{"compound": "monoclinic Mg2Ag5Zn5 intermetallic", "space_group": "C2/m", "method": "r2SCAN meta-GGA", "theoretical band gap [eV]": 0.00}
{"compound": "Y3Fe4Ge4", "space_group": "C2/m", "method": "r2SCAN meta-GGA", "theoretical band gap [eV]": 0.00}
{"compound": "orthorhombic ThBrCl3", "space_group": "Cmcm", "method": "HSE06 hybrid DFT", "theoretical band gap [eV]": 4.22}
{"compound": "CuBiIn4", "space_group": "P4/mmm", "method": "HSE06 hybrid DFT", "theoretical band gap [eV]": 0.00}
{"compound": "trigonal thallium lead cerium bromide (TlPbCeBr6)", "space_group": "P-31c", "method": "HSE06 hybrid DFT", "theoretical band gap [eV]": 4.37}
{"compound": "monoclinic sodium ytterbium chloride (NaYbCl4)", "space_group": "P2/c", "method": "HSE06 hybrid DFT", "theoretical band gap [eV]": 3.25}
{"compound": "monoclinic C8H20Cl4CuN2O4", "space_group": "P21/c", "method": "r2SCAN+rVV10", "theoretical band gap [eV]": 1.10}
{"compound": "monoclinic palladium tin silicide (Pd16SnSi15)", "space_group": "Cm", "method": "r2SCAN meta-GGA", "theoretical band gap [eV]": 0.00}
{"compound": "Ba2RuZnO6", "space_group": "Fm-3m", "method": "HSE06 hybrid DFT", "remark": "not the ground state", "theoretical band gap [eV]": 0.00}
{"compound": "NaInS2", "space_group": "P-3m1", "method": "DFT (PBEsol)", "theoretical band gap [eV]": 1.93, "expt.": "NaInS2 (R-3m): band gap 2.3 eV"}
{"compound": "orthorhombic potassium thallium cadmium fluoride (K2TlCdF5)", "space_group": "Immm", "method": "r2SCAN meta-GGA", "theoretical band gap [eV]": 4.74}
{"compound": "SrPdSi", "space_group": "P213", "system": "(001) surface, 6.5 Å film", "method": "SCAN+rVV10", "theoretical band gap [eV]": 0.00}
{"compound": "monoclinic ZnCu2SiS4", "space_group": "Pc", "system": "-0.5% axial strain in the [100] direction", "method": "r2SCAN meta-GGA", "theoretical band gap [eV]": 2.19, "expt.": "unstrained ZnCu2SiS4 (wurtz-stannite, Pmn21): band gap 3.1 eV (indirect, E parallel to c, extrapolated to 0 K)"}
{"compound": "Ni", "system": "+1.5% axial strain in the [111] direction", "method": "r2SCAN meta-GGA", "theoretical band gap [eV]": 0.00, "expt.": "unstrained Ni (Fm-3m): band gap 0 eV (a metal, no gap)"}
{"compound": "rhombohedral La8GeAs3Se4", "space_group": "R-3m", "method": "r2SCAN+rVV10", "theoretical band gap [eV]": 0.00}
{"compound": "tetragonal copper gallium aluminum selenide (Cu2GaAlSe4)", "space_group": "I-4", "method": "HSE06 hybrid DFT", "theoretical band gap [eV]": 1.79, "expt.": "CuAl0.5Ga0.5Se2 (alloy): band gap 2.21 eV (single crystal, 10 K, from A exciton series, wavelength-modulated reflectivity)"}
{"compound": "hexagonal MnCuGa intermetallic", "space_group": "P-62m", "system": "(10-10) face, t_film = 20.1 Å", "method": "HSE06 hybrid DFT", "theoretical band gap [eV]": 0.00}
{"compound": "MgTi3C", "space_group": "Pm-3m", "method": "DFT (PBEsol)", "theoretical band gap [eV]": 0.00}
{"compound": "triclinic C32H30Fe2N4O2", "space_group": "P-1", "method": "r2SCAN+rVV10", "theoretical band gap [eV]": 2.59}
{"compound": "cubic lithium thallium magnesium oxide (LiTlMg6O8)", "space_group": "Fm-3m", "method": "HSE06 hybrid DFT", "theoretical band gap [eV]": 3.82}
{"compound": "rhombohedral bismuth scandium aluminum oxide (Bi2ScAlO6)", "space_group": "R3", "method": "r2SCAN meta-GGA", "theoretical band gap [eV]": 3.48}
{"compound": "Co4MnSe8", "space_group": "F-43m", "method": "HSE06 hybrid DFT", "theoretical band gap [eV]": 0.00}
{"compound": "tetragonal Ta5Nb2 intermetallic", "space_group": "I4/mmm", "method": "r2SCAN meta-GGA", "theoretical band gap [eV]": 0.00}
{"compound": "monoclinic cesium europium fluoride (Cs5Eu2F13)", "space_group": "C2/m", "method": "HSE06 hybrid DFT", "theoretical band gap [eV]": 0.59}